Simulation summary

Compound & Space group & System & Theory & Remark & Result & observed \\
\hline
Tl3AlCr2Se6 & C2/m & - & r²SCAN & - & intraband plasma frequency 0.59 eV; rms Fermi velocity ⟨v_F²⟩^(1/2) 2.67 ×10⁵ m/s; product of resistivity and mean free path 419 ×10⁻¹⁶ Ω m²; minimum plasma frequency 0.37 eV; ħω_p (max) 0.79 eV; product of resistivity and electron mean free path along the most favourable axis 258 ×10⁻¹⁶ Ω m² & - \\
V5Ni4Pt & P4/mmm & - & r²SCAN & - & fractional change in magnetic moment per fractional change in volume 6.48; K 203 GPa & - \\
RuAgSn$_{4}$ & #140 & - & r²SCAN & - & ε$_{1}$ at 633 nm 14; imaginary part of the dielectric constant at a wavelength of 633 nm 26 & - \\
A15 V$_{3}$Sb & #223 & substitutional indium impurity at the antimony site (In$_\text{Sb}$), 1 out of 8 & r²SCAN & - & unit cell dimension a 4.911 Å; average distance from the dopant site to its 12 nearest neighbors 2.761 Å; atomic volume change ΔΩ/Ω$_{0}$ 0.366 % & - \\
Sr$_{2}$BaPbTe$_{4}$ & #10 & - & GGA-PBEsol & - & lowest zone-center optical phonon frequency (negative if imaginary) 34.44 cm⁻¹; direction-averaged optical dielectric constant 7.976; n$_{avg}$ (long-wavelength limit, mean over directions) 2.824 & - \\
C18H12Lu2O14 & P-1 & - & r²SCAN+rVV10 shifted to the HSE06 gap & - & refractive index for 589 nm light polarised at an angle of 28° to the b-axis 1.69; n (λ = 589 nm, E at 23° to a) 1.74; index of refraction at 589 nm for light polarized 41° from the c-axis 1.92 & - \\
KAlSbH & #160 & under biaxial strain of +2% in the (0001) plane & PET-OMat-S (machine-learned potential) & - & energy difference ΔE with respect to the unstrained lattice 4.771 meV/atom; mean biaxial stress (tension positive) 1.391 GPa & - \\
Ag$_{6}$ZnIn & #123 & - & r²SCAN & - & E$_{form}$ -0.02 eV per atom & - \\
Sb$_{4}$Te$_{3}$Se$_{3}$ & #8 & - & HSE06 + SOC & - & S (undoped, highest-σ direction, 300 K) -16 uV/K; S (undoped, highest-σ direction, 600 K) -4 uV/K; S (undoped, highest-σ direction, 900 K) 1 uV/K; intrinsic thermopower along the second most conductive direction at room temperature -35 uV/K; intrinsic thermopower along the second most conductive direction at 600 K -23 uV/K; intrinsic thermopower along the second most conductive direction at 900 K -10 uV/K & - \\
Sr$_{4}$InAs$_{3}$Te & #55 & - & HSE & - & theoretical energy band gap 1.53 eV & - \\
BaLa$_{2}$O$_{4}$ & #227 & lanthanum self-interstitial (La$_\text{i}$) & HSE & - & transition level ε(3+/2+) measured from the VBM 4.14 eV; transition level ε(3+/2+) measured down from the CBM 0.69 eV & - \\
WMo3Te4S4 & P-6m2 & - & r²SCAN+rVV10 & - & reflection dip wavelength λ$_{dip}$ 420 nm; dip reflectance 40 % & - \\
HfSnS$_{3}$Se & #8 & uniaxial [010] strain of -2.4% & r²SCAN & - & N(E) within ~0.2 eV of E$_{F}$ 0.080 states/eV per atom & - \\
UCs$_{2}$Se$_{3}$ & No. 12 & - & r²SCAN+rVV10 & - & modulus of the U atomic spin moment with SO coupling 1.86 μ_B & - \\
Ba$_{2}$IrPdGa$_{6}$ & #166 & - & r²SCAN & - & 11 component of the elastic stiffness tensor in Voigt notation 132 GPa; 12 component of the elastic stiffness tensor in Voigt notation 55.7 GPa; 13 component of the elastic stiffness tensor in Voigt notation 49.4 GPa; 33 component of the elastic stiffness tensor in Voigt notation 123 GPa; 44 component of the elastic stiffness tensor in Voigt notation 45.7 GPa; 14 component of the elastic stiffness tensor in Voigt notation -20.0 GPa & - \\
C$_{15}$H$_{11}$NO$_{2}$ & #4 & - & r²SCAN+rVV10 & - & theoretical lowest direct bandgap 2.02 eV & - \\
SrNiPdGaSi & #28 & (2+2) SL & AM05 & doubtful: it includes the strain energy of another functional's geometry & E$_{form}$ -0.64 eV per atom & - \\
CoPdP(001) surface & #129 & Pd-terminated, with P beneath & r²SCAN & - & work function 4.03 eV & - \\
PbO$_{2}$ (lead(IV) oxide) & #62 & evaluated at temperature T = 600 K & r²SCAN & - & a-axis lattice thermal conductivity of a single 100 nm grain 1.9 W/(m K); lattice thermal conductivity κ$_{L}$ of an individual 100 nm crystallite along the b axis 2.9 W/(m K); c-axis κ$_{ph}$ within one 100 nm crystallite 2.5 W/(m K) & - \\
Ga4AlAs3Sb2 & Imm2 & - & HSE & - & theoretical energy band gap 0.97 eV & - \\
triclinic Cs₂Ge₂TeSeS₄ & P1 & - & r²SCAN & - & calculated density 3.472 g/cm^3; mean distance to the closest neighbouring atom 2.495 Å; unit cell dimension a 7.145 Å; lattice parameter b 7.377 Å; lattice parameter c 7.531 Å; mean nearest-neighbour distance of Te 2.477 Å & - \\
non-crystalline La$_2$O$_3$–Ta$_2$O$_5$–BaO (53.8 mol% La$_2$O$_3$, 34.9 mol% Ta$_2$O$_5$, 11.3 mol% BaO) & - & - & r²SCAN+rVV10 & a learned potential made the glass & k$_{min}$(300 K) in the Cahill-Pohl model 0.70 W/(m K); high-T Cahill-Watson-Pohl minimum thermal conductivity 0.75 W/(m K); longitudinal acoustic (LA) sound velocity v$_{LA}$ 4.09 km s⁻¹; transverse sound velocity 2.09 km s⁻¹ & - \\
NbNiGe(010) surface & #62 & 5.6 Å thin film & r²SCAN & - & theoretical energy band gap 0.00 eV & - \\
YScPdGa & #38 & - & r²SCAN & - & E$_{form}$ -0.77 eV per atom & - \\
Rb$_{2}$Nb$_{2}$P$_{2}$S$_{11}$ & #11 & - & r²SCAN+rVV10 & - & cell volume per atom 25.3 Å^3/atom & volume = 25.52 Å³/atom (diffraction) \\
Sc$_{4}$AgAl & #12 & - & r²SCAN & - & total magnetic moment per atom 0.49 μB/atom & - \\
Rb2Ga2P2S9 & Pmn21 & - & r²SCAN+rVV10 & - & cell volume per atom 26.9 Å^3/atom & volume = 27.26 Å³/atom (293 K, diffraction) \\
Rb$_{2}$SBr$_{4}$I$_{2}$ & #12 & - & optB88-vdW & - & lowest zone-center optical phonon frequency (negative if imaginary) 18.52 cm⁻¹ & - \\
Sr2AgIn3Sn4 & P-4m2 & - & r²SCAN & - & electronic density of states N(E$_{F}$) with SO coupling 0.28 per eV per atom & - \\
Mg$_{8}$ZnIn$_{5}$ & #82 & - & r²SCAN & - & average Bader volume per Mg atom 8.8 Å^3; average Bader volume per Zn atom 43.6 Å^3; average Bader volume per In atom 41.9 Å^3 & - \\
LiBaHoTe3 & Cmcm & - & HSE & 4f levels left out & theoretical lowest direct bandgap 1.73 eV; bandgap calculated with spin–orbit coupling (SOC) 1.26 eV; theoretical minimum vertical band gap in the presence of SOC 1.59 eV & - \\
Hf$_{2}$RhZn$_{3}$ & #99 & - & GGA-PBEsol & - & optical reflectance for 589 nm light 56.74 %; n(589 nm) 2.543; Im(ñ) at 589 nm 3.311; n(193 nm) 1.054; Im(ñ) at 193 nm 2.296 & - \\